DFT results

r2SCAN+rVV10 gives Pb2InSe2Cl in P63mc a formation energy of -0.74 eV per atom.

r2SCAN+D4 predicts that AgIF4 in I4/mcm has a formation energy of -1.35 eV per atom.

PBE0@PBE gives half-Heusler lithium zinc nitride (-1.5% isotropic strain within the (111) plane) a calculated smallest direct gap of 2.634 eV. As measured, unstrained LiZnN (F-43m) has a band gap of 1.91 eV (at an unstated temperature).

GLLB-SC gives KNaSe in Pnma a calculated smallest direct gap of 4.996 eV.